formula & symmetry & system & method & result & experiment \\
\hline
B1 scandium(III) nitride (ScN) & - & - & PBEsol, quasi-harmonic to first order, at constant pressure, with the electrons' part, if any & Cp at 300 K (PBEsol) 38.4 J/(mol K) & heat capacity 37.1 J/(mol K) (298.15 K) \\
Ge₃SeS₅ & #9 & - & a learned potential, harmonic, on a structure that the potential relaxed and DFT didn't & edge ratio ν_high/ν_low of the lowest-lying vibrational band gap predicted by an ML potential (1 for a gapless spectrum) 1.19; MLIP zero-point energy E_ZPE 43.1 meV/atom; S_vib (298 K, MLIP) 272.7 J/(mol K) & - \\
9R Li & R-3m & - & PBEsol & average linear CTE at 300 K 35.39 ×10⁻⁶ K⁻¹; linear thermal expansion coefficient perpendicular to the c axis at 300 K 32.43 ×10⁻⁶ K⁻¹; linear thermal expansivity along c at 300 K 41.30 ×10⁻⁶ K⁻¹; Grüneisen parameter at 300 K 0.767; heat capacity at 300 K under constant pressure 23.45 J/(mol K); S at 298.15 K 26.67 J/(mol K) & Li (Im-3m): linear thermal expansion coefficient 46 10⁻⁶/K (298 K, CRC Handbook value), linear thermal expansion coefficient 46 10⁻⁶/K (293 K, recommended value), Grüneisen parameter 0.81, standard entropy 29.1 J/(mol K) (298.15 K, evaluated compilation); Li (bcc, Im-3m): linear thermal expansion coefficient 45 10⁻⁶/K (295 K), heat capacity 24.77 J/(mol K) (293.15 K) \\
Li₄BaTe₃ & #123 & element: Ba & r2SCAN, harmonic, at constant volume & constant-volume heat capacity at 298 K (r2SCAN, harmonic approximation) 182.4 J/(mol K) & - \\
HfTaC₂ & #123 & - & PET-OMAD-S (machine-learned potential) & average linear CTE at 300 K 5.915 ×10⁻⁶ K⁻¹; Grüneisen parameter at 300 K 1.774; heat capacity at 300 K under constant pressure 74.96 J/(mol K); S at 298.15 K 81.20 J/(mol K) & HfTaC2 (alloy, Fm-3m): linear thermal expansion coefficient 7.41 10⁻⁶/K (95.7% dense, 298 to 2273 K) \\
TaVN₂ & #187 & - & PBEsol & lowest zone-centre optic mode frequency (negative when imaginary) 229.1 cm⁻¹; average linear CTE at 300 K 4.525 ×10⁻⁶ K⁻¹; linear thermal expansion coefficient perpendicular to the c axis at 300 K 4.899 ×10⁻⁶ K⁻¹; linear thermal expansivity along c at 300 K 3.777 ×10⁻⁶ K⁻¹; Grüneisen parameter at 300 K 1.542; heat capacity at 300 K under constant pressure 71.52 J/(mol K) & - \\
CuAlTe2 & I-42d & element: Te & PBEsol, harmonic & PBEsol first phonon gap edge ratio (upper/lower, 1 if gapless) 1.06; E_ZPE from PBEsol phonons 29.5 meV/atom; vibrational entropy at 298 K (PBEsol) 149.6 J/(mol K); average Te vibrational frequency (PBEsol) 115 cm⁻¹; average force constant of the Te atoms from DFT-PBEsol 132 N/m; one-dimensional root mean square displacement of tellurium atoms at 0 K (PBEsol) 0.0397 Å & - \\
Mn₄BeB₄ & #71 & - & PBEsol, quasi-harmonic to first order, at constant pressure, with the electrons' part, if any & Cp at 300 K (PBEsol) 157.5 J/(mol K) & - \\